First-principles data

In experiments on Sr3Cu2Sc2O5S2 (I4/mmm), the optical gap is 3.1 eV (at an unstated temperature). Calculations on tetragonal Sr<sub>3</sub>Cu<sub>2</sub>Sc<sub>2</sub>O<sub>5</sub>S<sub>2</sub> (space group I4/mmm) (r2SCAN-optimized structure) with CAM-B3LYP yield a theoretical E<sub>g</sub>^dir of 6.02 eV.